| crystal | symmetry | theory | result | experiment |
|---|---|---|---|---|
| FeAlSi | No. 107 | r2SCAN meta-GGA | modulus of rigidity (G) 105 GPa; elastic modulus 259 GPa; Poisson's ratio σ 0.24; volumetric mass density 5.08 g/cm3; hydrostatic bulk modulus 164 GPa; universal elastic anisotropy (A_U) 1.4 | - |
| Sc3Ti3N5 | No. 14 | r2SCAN meta-GGA | modulus of rigidity (G) 142 GPa; elastic modulus 347 GPa | - |
| BaRhPd2In4 | No. 166 | r2SCAN meta-GGA | modulus of rigidity (G) 30.4 GPa; elastic modulus 79.1 GPa; Poisson's ratio σ 0.30; volumetric mass density 8.15 g/cm3; hydrostatic bulk modulus 62.5 GPa; universal elastic anisotropy (A_U) 2.1 | - |
| Pb4BiO4(PO4) | No. 2 | r2SCAN+rVV10 | modulus of rigidity (G) 28.2 GPa; elastic modulus 72.2 GPa; Poisson's ratio σ 0.28; volumetric mass density 8.58 g/cm3; hydrostatic bulk modulus 50.2 GPa; universal elastic anisotropy (A_U) 1.0 | - |
| LaPdPt2Ga2 | No. 164 | r2SCAN meta-GGA | modulus of rigidity (G) 39.8 GPa; elastic modulus 108 GPa; Poisson's ratio σ 0.36; volumetric mass density 11.4 g/cm3; hydrostatic bulk modulus 123 GPa; universal elastic anisotropy (A_U) 0.75 | - |
| Ti4CuAu | No. 123 | r2SCAN meta-GGA | modulus of rigidity (G) 58.9 GPa; elastic modulus 155 GPa; Poisson's ratio σ 0.32; volumetric mass density 7.78 g/cm3; hydrostatic bulk modulus 140 GPa; universal elastic anisotropy (A_U) 1.5 | - |
| CaAu(SeO3)2 | No. 15 | r2SCAN meta-GGA | modulus of rigidity (G) 18.4 GPa; elastic modulus 49.4 GPa; Poisson's ratio σ 0.34; volumetric mass density 5.32 g/cm3; hydrostatic bulk modulus 47.1 GPa; universal elastic anisotropy (A_U) 1.6 | - |
| monoclinic barium disilicate | - | r2SCAN meta-GGA | modulus of rigidity (G) 35 GPa; elastic modulus 86 GPa | - |
| Y5Ga2 | No. 15 | r2SCAN meta-GGA | modulus of rigidity (G) 30.1 GPa; elastic modulus 76.0 GPa; Poisson's ratio σ 0.26; volumetric mass density 4.86 g/cm3; hydrostatic bulk modulus 52.8 GPa; universal elastic anisotropy (A_U) 0.49 | - |
| defect pyrochlore RbNiCrF6 | No. 74 | r2SCAN+U | modulus of rigidity (G) 34 GPa; elastic modulus 85 GPa | - |
| CdSbS2Br | No. 12 | r2SCAN meta-GGA | modulus of rigidity (G) 19.1 GPa; elastic modulus 48.0 GPa; Poisson's ratio σ 0.26; volumetric mass density 4.97 g/cm3; hydrostatic bulk modulus 30.4 GPa; universal elastic anisotropy (A_U) 0.57 | - |
| LiMgVO4 | No. 63 | r2SCAN+rVV10 | modulus of rigidity (G) 62 GPa; elastic modulus 156 GPa | - |
| Zr2Mn3Ga | R-3m | r2SCAN meta-GGA | modulus of rigidity (G) 76.1 GPa; elastic modulus 179 GPa; Poisson's ratio σ 0.18; volumetric mass density 6.86 g/cm3; hydrostatic bulk modulus 91.9 GPa; universal elastic anisotropy (A_U) 0.05 | - |
| ScGaTeO6 | No. 163 | r2SCAN meta-GGA | modulus of rigidity (G) 94.2 GPa; elastic modulus 240 GPa; Poisson's ratio σ 0.28; volumetric mass density 5.59 g/cm3; hydrostatic bulk modulus 173 GPa; universal elastic anisotropy (A_U) 0.24 | - |
| ScNi4Zn2 | No. 139 | r2SCAN meta-GGA | modulus of rigidity (G) 43.2 GPa; elastic modulus 118 GPa; Poisson's ratio σ 0.37; volumetric mass density 7.67 g/cm3; hydrostatic bulk modulus 154 GPa; universal elastic anisotropy (A_U) 1.9 | - |
| BaRhN | P42/mmc | r2SCAN meta-GGA | modulus of rigidity (G) 42.1 GPa; elastic modulus 111 GPa; Poisson's ratio σ 0.31; volumetric mass density 6.83 g/cm3; hydrostatic bulk modulus 94.4 GPa; universal elastic anisotropy (A_U) 2.3 | - |
| YBi(AsO4)2 | No. 119 | r2SCAN meta-GGA | modulus of rigidity (G) 47.8 GPa; elastic modulus 128 GPa; Poisson's ratio σ 0.34; volumetric mass density 5.83 g/cm3; hydrostatic bulk modulus 127 GPa; universal elastic anisotropy (A_U) 3.1 | - |
| TiGaGe | No. 63 | r2SCAN meta-GGA | modulus of rigidity (G) 78 GPa; elastic modulus 192 GPa | - |
| NdScTe2 | No. 166 | r2SCAN meta-GGA | modulus of rigidity (G) 28 GPa; elastic modulus 72 GPa | - |
| InSbSe | No. 8 | r2SCAN+rVV10 | modulus of rigidity (G) 19.8 GPa; elastic modulus 49.6 GPa; Poisson's ratio σ 0.25; volumetric mass density 5.93 g/cm3; hydrostatic bulk modulus 31.0 GPa; universal elastic anisotropy (A_U) 1.2 | - |
| rock-salt VC | Fm-3m | r2SCAN meta-GGA | modulus of rigidity (G) 228.8 GPa; elastic modulus 555 GPa | shear modulus 157 GPa (298 K), Young's modulus 434 GPa (B1) |
| Ti5FeCo4 | No. 123 | r2SCAN meta-GGA | modulus of rigidity (G) 89.1 GPa; elastic modulus 224 GPa; Poisson's ratio σ 0.26; volumetric mass density 6.62 g/cm3; hydrostatic bulk modulus 152 GPa; universal elastic anisotropy (A_U) 0.00 | - |
| spinel MgRh2O4 | - | r2SCAN meta-GGA | modulus of rigidity (G) 57.6 GPa; elastic modulus 157 GPa; Poisson's ratio σ 0.36; volumetric mass density 6.26 g/cm3; hydrostatic bulk modulus 188 GPa; universal elastic anisotropy (A_U) 0.24 | - |
| CaBi2InO6 | No. 146 | r2SCAN meta-GGA | modulus of rigidity (G) 39.8 GPa; elastic modulus 107 GPa; Poisson's ratio σ 0.35; volumetric mass density 7.51 g/cm3; hydrostatic bulk modulus 111 GPa; universal elastic anisotropy (A_U) 0.31 | - |
| Ti2ZnN | No. 12 | r2SCAN meta-GGA | modulus of rigidity (G) 101 GPa; elastic modulus 248 GPa | - |
| C15H9N | No. 43 | r2SCAN+rVV10 | modulus of rigidity (G) 6.8 GPa; elastic modulus 17.8 GPa; Poisson's ratio σ 0.31; volumetric mass density 1.35 g/cm3; hydrostatic bulk modulus 10.8 GPa; universal elastic anisotropy (A_U) 18 | - |
| LiAlBPN4 | No. 82 | r2SCAN meta-GGA | modulus of rigidity (G) 158 GPa; elastic modulus 387 GPa | - |
| TiV2P | Cmcm | r2SCAN meta-GGA | modulus of rigidity (G) 109 GPa; elastic modulus 274 GPa; Poisson's ratio σ 0.26; volumetric mass density 5.48 g/cm3; hydrostatic bulk modulus 187 GPa; universal elastic anisotropy (A_U) 0.05 | - |
| LaIrPO | P4/nmm | r2SCAN meta-GGA | modulus of rigidity (G) 63.9 GPa; elastic modulus 164 GPa; Poisson's ratio σ 0.28; volumetric mass density 9.04 g/cm3; hydrostatic bulk modulus 117 GPa; universal elastic anisotropy (A_U) 0.72 | - |
| Li2MgH4 | No. 55 | r2SCAN meta-GGA | modulus of rigidity (G) 32 GPa; elastic modulus 74 GPa | - |
| TiSnSe | No. 129 | r2SCAN meta-GGA | modulus of rigidity (G) 37.2 GPa; elastic modulus 98.4 GPa; Poisson's ratio σ 0.32; volumetric mass density 6.68 g/cm3; hydrostatic bulk modulus 92.6 GPa | - |
| johannsenite (CaMnSi2O6) | - | r2SCAN+U | modulus of rigidity (G) 57.9 GPa; elastic modulus 147 GPa; Poisson's ratio σ 0.27; volumetric mass density 3.55 g/cm3; hydrostatic bulk modulus 101 GPa; universal elastic anisotropy (A_U) 0.74 | density 3.522 g/cm³ (johannsenite, from X-ray cell), bulk modulus 97.3 GPa (single crystal, high-pressure single-crystal X-ray diffraction) |